Calculated properties

* amorphous Si70Al13Zr9Y8 oxynitride with 38% N: r2SCAN+rVV10 (remark: a learned potential made the glass) vibrational contribution to the entropy at room temperature 1.60 k_B per atom, phonon zero-point energy 99.0 meV/atom
* Sc4Au5In [No. 123]: DFT (r2SCAN) convex hull distance ΔE_hull 81 meV/atom, atomization energy per atom 4.33 eV/atom, total DOS at the Fermi energy 0.54 per eV per atom, unrenormalized Sommerfeld coefficient γ0 12.8 mJ/(mol K²), ρ 10.88 g/cc, heat of formation with spin-orbit effects included -0.789 eV/atom
* SnMoSe4 [No. 8]: PBEsol+DMFT linear specific heat coefficient γ 6.924 mJ/(mol K²)
* SbO(PO4) [No. 15]: DFT (r2SCAN) Cv (T = 50 K) 14.0 J/(mol K), Cv (T = 100 K) 41.3 J/(mol K), Cv (T = 200 K) 85.4 J/(mol K), Cv (T = 298 K) 112.7 J/(mol K), Cv (T = 600 K) 150.5 J/(mol K), Cv (T = 1000 K) 164.5 J/(mol K)
* BaPdAl4 [No. 63]: DFT (r2SCAN) convex hull distance ΔE_hull 138 meV/atom, atomization energy per atom 3.80 eV/atom, total DOS at the Fermi energy 0.32 per eV per atom, unrenormalized Sommerfeld coefficient γ0 4.50 mJ/(mol K²), ρ 4.58 g/cc
* amorphous Co64B27Mo9: DFT (r2SCAN) (remark: a learned potential made the glass) vibrational contribution to the entropy at room temperature 2.84 k_B per atom, phonon zero-point energy 53.0 meV/atom
* RhPt3B2 [No. 12]: DFT (r2SCAN) convex hull distance ΔE_hull 31 meV/atom, atomization energy per atom 6.11 eV/atom, total DOS at the Fermi energy 0.35 per eV per atom, unrenormalized Sommerfeld coefficient γ0 4.86 mJ/(mol K²), ρ 15.4 g/cc, heat of formation with spin-orbit effects included -0.272 eV/atom
* gallium antimonide (GaSb): r2SCAN+rVV10 volume V at room temperature 28.62 Å³/atom, density ρ at room temperature 5.55 g/cc, static bulk modulus 56 GPa, bulk modulus of elasticity at 0 K 55 GPa, bulk modulus of elasticity at room temperature 54 GPa, isobaric heat capacity at room temperature 47.6 J/(mol K) [lab value: density 5610 kg/m³ (zincblende, 298 K), bulk modulus 56 GPa (polycrystal, 298 K), heat capacity 11.6 cal/(mol K) (298 K, calorimetry)]
* ReTc2Se4 [No. 1]: DFT (r2SCAN) convex hull distance ΔE_hull 1 meV/atom, atomization energy per atom 4.82 eV/atom, total DOS at the Fermi energy 0.20 per eV per atom, unrenormalized Sommerfeld coefficient γ0 3.29 mJ/(mol K²), ρ 7.79 g/cc, heat of formation with spin-orbit effects included -0.491 eV/atom
* BiMnInO6 [P-31c]: r2SCAN+U phonon entropy Sph(50 K) 10.8 J/(mol K), phonon entropy Sph(100 K) 40.5 J/(mol K), phonon entropy Sph(200 K) 106.2 J/(mol K), phonon entropy Sph(298 K) 166.5 J/(mol K), phonon entropy Sph(600 K) 299.7 J/(mol K), phonon entropy Sph(1000 K) 409.5 J/(mol K)
* nickel diselenide (NiSe2) [No. 12], +1.2% biaxial strain in the (001) plane: PBEsol+DMFT linear specific heat coefficient γ 4.767 mJ/(mol K²) [lab value: unstrained NiSe2 (Pa-3): Sommerfeld coefficient 8.49 mJ/(mol K²) (by heat capacity)]
* Au5Sn with 4 of 20 Au atoms replaced by Pd and 2 of 4 Sn atoms by In: DFT (r2SCAN) relative volume change upon formation from the pure elements -5.25 %, ΔHf -0.166 eV/atom, energy above competing phases 0.028 eV/atom
* V2GaC [P63/mmc]: PBEsol+DMFT linear specific heat coefficient γ 6.616 mJ/(mol K²)
* HfMn4Ga [F-43m]: DFT (r2SCAN) convex hull distance ΔE_hull 126 meV/atom, atomization energy per atom 3.77 eV/atom, total DOS at the Fermi energy 0.57 per eV per atom, unrenormalized Sommerfeld coefficient γ0 7.98 mJ/(mol K²), ρ 9.01 g/cc, heat of formation with spin-orbit effects included -0.085 eV/atom
* AuSb [No. 8]: DFT (r2SCAN) convex hull distance ΔE_hull 39 meV/atom, atomization energy per atom 2.99 eV/atom, total DOS at the Fermi energy 0.34 per eV per atom, unrenormalized Sommerfeld coefficient γ0 1.60 mJ/(mol K²), ρ 11.27 g/cc, heat of formation with spin-orbit effects included -0.007 eV/atom
* ordered GeTe0.5S0.5 [No. 11]: DFT (r2SCAN) Cv (T = 50 K) 23.0 J/(mol K), Cv (T = 100 K) 37.4 J/(mol K), Cv (T = 200 K) 45.8 J/(mol K), Cv (T = 298 K) 48.0 J/(mol K), Cv (T = 600 K) 49.4 J/(mol K), Cv (T = 1000 K) 49.8 J/(mol K)